Calculations on W$_2$Ta$_2$Ge$_3$Si$_5$ (space group Pm) with PET-MAD-S 1.6 (machine-learned potential) yield a bulk modulus of 168 GPa.
Calculations on ScYAlN$_3$ (space group P3m1) with GGA-PBEsol yield a bulk modulus of 203 GPa.
Calculations on B1 zirconium carbide (P = 16 GPa) with PET-OMAD-S (machine-learned potential) yield a bulk modulus of 279 GPa. In the lab, ZrC (Fm-3m) at ambient pressure shows a bulk modulus of 220 GPa (single crystal, 298 K).
Calculations on KNaSn$_4$As$_4$ (space group P$\bar{6}$m2) with r²SCAN yield a bulk modulus of 37 GPa.
With GGA-PBEsol, we obtain for metacinnabar (mercury sulfide) (P = 1 GPa) a bulk modulus of 65 GPa. In the lab, HgS (cinnabar, P3121) at ambient pressure shows a bulk modulus of 19.4 GPa (powder, compressibility data).
With r²SCAN, we obtain for TiPtAs (space group Pnma) a bulk modulus of 168 GPa.
Calculations on ZrWN (space group P4/nmm) with GGA-PBEsol yield a bulk modulus of 182 GPa.
Calculations on rock-salt CsF (space group Fm-3m) with GGA-PBEsol yield a bulk modulus of 26 GPa. Measurements on CsF (Fm-3m) find a bulk modulus of 23.5 GPa (NaCl structure, 298 K, adiabatic).
With r²SCAN+rVV10, we obtain for orthorhombic BaI2 (space group Pnma) a bulk modulus of 24 GPa.
With r²SCAN+rVV10, we obtain for K$_2$P$_3$ (space group Fmmm) a bulk modulus of 21 GPa.
Calculations on body-centered cubic sodium with GGA-PBE yield a bulk modulus of 8 GPa. Experiment gives Na (Im-3m) a bulk modulus of 6.8 GPa (isothermal).
With r²SCAN, we obtain for rock-salt ThGe a bulk modulus of 91 GPa.